formula  symmetry  case  observed  method  remark  result
rhombohedral Ir2RhLa6N  R3, #146  -  -  r²SCAN  -  Fermi-level density of states g(EF) in the presence of SOC 0.39 per eV per atom; SOC-corrected cohesive energy 5.36 eV/atom
monoclinic In2Ag2Ca  C2/m, #12  -  -  r²SCAN  -  modulus of rigidity 15.0 GPa; modulus of elasticity in tension 41.1 GPa; Poisson ratio 0.37; density 6.62 g cm⁻³; K 49.6 GPa; universal anisotropy index A^U 2.9
Rb2Co(SO4)2·6H2O  P21/c  -  -  r2SCAN+U and HSE06  -  max. polar LO freq. 3510 cm^-1
cubic FeSi  Pm-3m, #221  -  FeSi (FeSi type, P213): formation enthalpy = -19.2 kcal/mol  RPA@r2SCAN  -  E_form -0.28 eV/atom
tetragonal Co4BaSb2O12  I4/m, #87  -  -  r2SCAN+U  without LO-TO splitting  highest Γ-point phonon frequency 804 cm^-1
monoclinic ordered Sr0.5Ca0.5O2  C2/m, #12  -  -  r²SCAN  -  bulk modulus divided by modulus of rigidity 2.15; longitudinal acoustic velocity 5.74 km s⁻¹; shear sound velocity 3.07 km s⁻¹; average speed of sound 3.43 km s⁻¹; ΘD 427 K; minimal lattice thermal conductivity (k_min) 1.2 W m-1 K-1
YSc12Zr5  C2/m  -  -  r²SCAN  -  ⟨V_Bader⟩(Y) 21.1 Å³; ⟨V_Bader⟩(Sc) 20.5 Å³; ⟨V_Bader⟩(Zr) 35.9 Å³
tetragonal Ga2CdO4  P-42m, #111  -  Ga2CdO4 (Fd-3m): formation enthalpy = -324.1 kcal/mol (298 K)  PBEsol  -  E_form -1.62 eV/atom
Au2CuZn  P4/mmm  -  -  RPA@r2SCAN  -  E_form -0.17 eV/atom
cubic BeHg3Te4  P-43m, #215  -  -  r2SCAN+rVV10 and r2SCAN  -  frequency ω of the strongest infrared-active mode 398 cm^-1; integrated intensity of the strongest infrared absorption band 792 km/mol; combined IR intensity of all vibrational modes 1577 km/mol; max. polar LO freq. 404 cm^-1
tetragonal Pd3Co  P4/mmm, #123  biaxial ε∥ = -2%, (001) plane  unstrained Pd3Co (alloy, Fm-3m): saturation moment per atom = 0.85 μB (magnetic induction)  PBEsol+SOC  -  net spin moment 0.68 μB/atom
triclinic C11H14N2OS  P-1, #2  -  -  r2SCAN+rVV10  -  44 component of the elastic stiffness tensor in Voigt notation 10.6 GPa; 55 component of the elastic stiffness tensor in Voigt notation 6.8 GPa; 66 component of the elastic stiffness tensor in Voigt notation 4.7 GPa; 14 component of the elastic stiffness tensor in Voigt notation 1.0 GPa; 15 component of the elastic stiffness tensor in Voigt notation 3.1 GPa; 16 component of the elastic stiffness tensor in Voigt notation -1.0 GPa
rhombohedral ordered SnS0.4Se0.4Te0.2  R3m, #160  -  -  r²SCAN  -  E_form -0.37 eV/atom
monoclinic CuPb2Cl6  P21/c, #14  -  -  r2SCAN+U+rVV10  -  magnetic polarization J 0.053 T
orthorhombic CrSbS3  Pnma, #62  absolute temperature 300 K  -  r2SCAN+rVV10  -  frequency at 50% cumulative lattice thermal conductivity for 100 nm grains 94 cm^-1; frequency at 90% cumulative lattice thermal conductivity for 100 nm grains 190 cm^-1
monoclinic LiYBaS3  P21/m, #11  -  -  r²SCAN  -  E_form -2.25 eV/atom
tetragonal Ag3Pd4Te  I4/mmm, #139  neutral Ag_Te, supercell size: 32 atoms, reference: pure elements  -  r²SCAN  -  E_f 0.28 eV
monoclinic Cr2MnK2S6  C2/m, #12  -  -  HSE06  -  calculated Eg 1.26 eV
tetragonal AgRhYCa  P4mm, #99  -  -  r²SCAN  -  4d-projected electron count per Y site in the occupied bands 2.1; occupied Y 4d band center relative to the Fermi level -2.18 eV; 4d-projected electron count per Rh site in the occupied bands 8.6; occupied Rh 4d band center relative to the Fermi level -2.21 eV; 4d-projected electron count per Ag site in the occupied bands 9.8; occupied Ag 4d band center relative to the Fermi level -5.22 eV
tetragonal In2Ba3O6  I4/mmm, #139  K_Ba, Wyckoff 4e, x = 0, y = 0, z = 0.18  -  r2SCAN with HSE06 band edges  further charges may be stable  trap level Et − Ev (0/-1) 0.41 eV; trap depth Ec − Et (0/-1) 1.69 eV
orthorhombic Au2LaSr  Amm2, #38  -  -  r²SCAN  -  11 component of the elastic stiffness tensor in Voigt notation 80.4 GPa; 12 component of the elastic stiffness tensor in Voigt notation 47.4 GPa; 13 component of the elastic stiffness tensor in Voigt notation 45.2 GPa; 22 component of the elastic stiffness tensor in Voigt notation 72.1 GPa; 23 component of the elastic stiffness tensor in Voigt notation 39.0 GPa; 33 component of the elastic stiffness tensor in Voigt notation 83.5 GPa
tetragonal TiF4  I4/mmm, #139  -  -  r2SCAN+rVV10 shifted to the HSE06 gap  -  n(E ⊥ c) at 589 nm 1.62; refractive index along the c axis at 589 nm 1.90
monoclinic Rb2Ge2S5  C2/c, #15  -  -  r2SCAN+rVV10  -  mean Bader charge on rubidium atoms 0.84 e; mean Bader charge on germanium atoms 1.42 e; mean Bader charge on sulfur atoms -0.91 e
tetragonal YbGeN2  I-42d, #122  -  -  r2SCAN+rVV10  -  net spin moment 0.00 μB/atom
monoclinic Cu2Sr4O7  P21/c, #14  Vac_O, 4e site (0.0, 0.51, 0.77), in equilibrium with the decomposition products of the host  -  r2SCAN with HSE06 band edges  further charges may be stable  ΔHf (EF = E_VBM + Eg/2) 0.28 eV
orthorhombic Sn4NiY  Cmmm, #65  -  -  r²SCAN  -  hyperbolic spectral bandwidth Δ(ħω) 0.00 eV; mean ε2 over 800–2500 nm (interband only, no Drude term) 44
orthorhombic MgP2  Pna21, #33  Si_P  -  r2SCAN, against HSE06's band edges  -  donor depth below Ec 1.68 eV; deepest defect energy level (above the VBM or below the CBM, whichever is closer) 0.95 eV; acceptor energy level EA measured from the top of the valence band 1.09 eV; classical barrier for nonradiative carrier capture 0.93 eV; acceptor PL peak energy 0.88 eV
tetragonal PdHf  P4/nmm, #129  -  -  PET-OMat-S (machine-learned potential)  -  min. optical phonon freq. at Γ (imag. as negative) 98.40 cm^-1
B2 FeTi  -  -  -  r2SCAN+SOC  The undoped crystal's own electrons and holes change the coefficient by 10 μV/K or more up to 10²¹ per cm³ at 300 K, up to 10²¹ at 600 K and up to 10²¹ at 900 K, and the second set's often at heavier doping and lower temperature too. Those values hang on the overlap, and on giving electrons and holes the same relaxation time. HSE06 gives these bands no gap  undoped electrical conductivity over relaxation time at 300 K 280 ×10¹⁸ per Ω m s; undoped electrical conductivity over relaxation time at 600 K 280 ×10¹⁸ per Ω m s; undoped electrical conductivity over relaxation time at 900 K 290 ×10¹⁸ per Ω m s
MoP/c-BN(110) Schottky junction  -  -  -  r2SCAN with HSE06 band edges  this method failed its lab check  n-type Schottky barrier 3.06 eV; p-type Schottky barrier 2.72 eV
kotoite (Mg3B2O6)  -  O_i  -  r2SCAN with HSE06 band edges  -  zero-phonon line for hole capture in charge state -1 3.69 eV; E_rel (h⁺ capture at q = -1) 3.16 eV
monoclinic VAlFeO5  C2/c, #15  -  -  r2SCAN+U  -  E_form -2.38 eV/atom